Q: What does r²SCAN give for B1 YS (external pressure of 1.5 GPa)?
A: The atomic volume is 21 Å^3/atom.
Experimentally, YS (Fm-3m) at ambient pressure has a volume of 20.65 Å³/atom (diffraction).

Q: What does r²SCAN give for triclinic sodium molybdenum oxide (Na<sub>4</sub>MoO<sub>5</sub>) in P-1?
A: The electron self-trapping energy is 0.88 eV, the electron polaron level depth (E<sub>CBM</sub> − ε<sub>pol</sub>) is 1.94 eV and the E<sub>CBM</sub> − E<sub>level</sub> for an electron self-trapped on molybdenum is 1.94 eV.

Q: What does anisotropic Eliashberg theory in PBEsol give for tetragonal LaRuGeO in P4/nmm?
A: The superconducting transition temperature from anisotropic Eliashberg theory is 3.8 K.

Task: estimate the r²SCAN result for cubic iron tantalum silicide (Fe<sub>2</sub>TaSi) in Fm-3m.
Answer: volumetric mass density 10.73 g/cm^3, cohesive energy per atom 5.78 eV per atom and electronic DOS g(E<sub>F</sub>) 0.26 per eV per atom

Q: What does r²SCAN+rVV10 give for orthorhombic rubidium silver arsenide (Rb<sub>2</sub>AgAs) in Cmcm?
A: The net magnetization is 0.0 μB per atom.

Task: estimate the r²SCAN result for rhombohedral copper chromium sulfide (CuCrS<sub>2</sub>) in R3m.
Answer: volumetric mass density 4.57 g/cm^3, ΔE vs. competing phases 10 meV per atom and cohesive energy per atom 4.09 eV per atom

Q: What does r²SCAN+rVV10 give for rhombohedral silver gold sulfide (AgAu<sub>3</sub>S<sub>2</sub>) in R-3m?
A: The volumetric mass density is 9.32 g/cm^3 and the cohesive energy per atom is 3.52 eV per atom.

Task: estimate the LDA result for BeZnSeTe in R3m (-3% biaxial strain in the (0001) plane, other dimensions held).
Answer: E<sub>strained</sub> − E<sub>unstrained</sub> 21.48 meV per atom and mean in-plane normal stress in the tension-positive convention -5.675 GPa

Task: estimate the GGA-PBE result for rhombohedral potassium zinc phosphide (K<sub>4</sub>ZnP<sub>2</sub>) in R-3m.
Answer: atomic volume 35 Å^3/atom
As measured, it has a volume of 34.53 Å³/atom (diffraction).

Task: estimate the r²SCAN result for hexagonal LuPtIn intermetallic in P-62m.
Answer: volumetric mass density 12.93 g/cm^3, cohesive energy per atom 5.22 eV per atom and electronic DOS g(E<sub>F</sub>) 0.67 per eV per atom

Q: What does RPBE give for Pt/Ir(111) with an interlayer of Pd?
A: The centre of gravity of the d band is -2.13 eV, the lowest energy of exchange with the subsurface layer is 0.04 eV and the residual of OH from the linear scaling relationship (LSR) is 0.26 eV.

Task: estimate the PBE0@PBE result for cubic KTaO<sub>3</sub> (+2.4% biaxial strain in (001), no Poisson relaxation).
Answer: computed E<sub>g</sub> 4.4 eV
Experimentally, unstrained KTaO3 (perovskite, Pm-3m) has a band gap of 3.6 eV.

Q: What does GGA-PBEsol give for AlB2-type NbB<sub>2</sub> in P6/mmm (+1% axial strain along [0001] at fixed cross-section)?
A: The computed E<sub>g</sub> is 0.0 eV.
When unstrained NbB2 (P6/mmm) is measured, the band gap is 0 eV (a metal, no gap).

Task: estimate the GGA-PBE result for CsCl-type ZrRu (+1.5% biaxial strain parallel to (001)).
Answer: computed E<sub>g</sub> 0.0 eV

Q: What does r²SCAN give for orthorhombic lanthanum palladium silicide (La<sub>3</sub>Pd<sub>4</sub>Si<sub>4</sub>) in Immm?
A: The r.m.s. velocity on the Fermi surface is 3.63 10⁵ m/s.

Task: estimate the GGA-PBEsol result for rhombohedral ordered Zr<sub>0.5</sub>Hf<sub>0.5</sub>N in R-3m.
Answer: atomic volume 12 Å^3/atom